Calculated properties

SnYAsP (space group P4/nmm, No. 129) | DFT (r2SCAN) | ΔE_f: -0.89 eV atom⁻¹
BN (boron nitride) (space group Fmm2, No. 42), at 4 GPa | GW (G₀W₀@PBE) | calculated minimum direct band gap: 6.100 eV [observed: BN (hexagonal (layered), P63/mmc): smallest direct gap = 6.42 eV (film, 300 K, photocurrent excitation spectroscopy)]
BiBa₂I (space group R3̄m, No. 166) | the RPA on the volume (on PBEsol's orbitals) | RPA equilibrium volume: 45.71 Å3/atom
AlRh₂La (space group R3̄m, No. 166) | DFT (r2SCAN) | calculated band gap: 0.00 eV
3R-silver indium oxide, at 20 GPa | DFT (PBEsol) | calculated minimum direct band gap: 1.325 eV [observed: AgInO2 (3-layer polytype, R-3m) at ambient pressure: smallest direct gap = 3.0 eV (powder, diffuse reflectance)]
VCa₂LiN₃ (space group C2/m, No. 12) | r²SCAN+rVV10 | average volume per atom: 12.9 Å3/atom
Ti₂PbBaO₆ (space group Pmm2, No. 25) | hybrid DFT (HSE06) | calculated minimum vertical gap between the valence and conduction bands: 3.63 eV
B1 niobium(IV) carbide | DFT (PBEsol) | electronic density of states near the Fermi level (within about 0.4 eV): 0.360 states/eV per atom | polarization-averaged intraband plasma energy: 7.586 eV | mean ρ_0 × λ over crystal directions: 7.062 10⁻¹⁶ Ω m²
GaCuMn (space group P6₃/mmc, No. 194) | DFT (r2SCAN) | max. atomic moment: 3.85 μB | magnetization: 0.00 T | magnitude of the spin polarization at the Fermi level: 0.0 % | energy advantage of parallel spin alignment over the best alternative arrangement: -34 meV per magnetic atom
CaMgSi (space group P4/nmm) | hybrid DFT (HSE06) | calculated band gap: 0.47 eV [observed: CaMgSi (Pnma): band gap = 0.26 eV (photoemission)]
VCa₄O₅ (space group R3̄m, No. 166) | r²SCAN+U | net magnetic moment μ: 0.00 Bohr magnetons per atom
hexagonal niobium diboride | PET-OMAD-S (machine-learned potential) | C44: 219.7 GPa | ν_VRH: 0.207 | polycrystalline longitudinal sound velocity: 8.461 km s⁻¹ | shear sound speed (polycrystalline): 5.144 km s⁻¹ | elastic Debye temperature θ_D: 810.1 K [observed: Debye temperature = 617 K (calorimetric, low-temperature heat capacity)]
CaO (calcia) | hybrid DFT (HSE06) | calculated minimum vertical gap between the valence and conduction bands: 5.73 eV | ρ_calc: 3.37 g/cm^3 | energy above the convex hull of competing phases: -919 meV atom⁻¹ [observed: smallest direct gap = 6.88 eV (NaCl type, single crystal, 2 K, direct gap at X point), density = 3.35 g/cm³ (theoretical density)]
Ni₃Fe₃C₂ (space group C2, No. 5), -3% uniaxial strain along [001] | DFT (PBEsol) | calculated band gap: 0.00 eV
HgF2 (space group Fm-3m) | DFT (r2SCAN) | ΔE_f: -1.61 eV atom⁻¹ [observed: formation enthalpy = -422.6 kJ/mol (cubic, 298 K)]
Ca₃Sb₂ (tricalcium diantimonide) (space group P3̄m1, No. 164) | DFT (PBE) (remark: doubtful: it relaxed to a cell whose proportions differ from the given one's by over 8%) | average volume per atom: 34.1 Å3/atom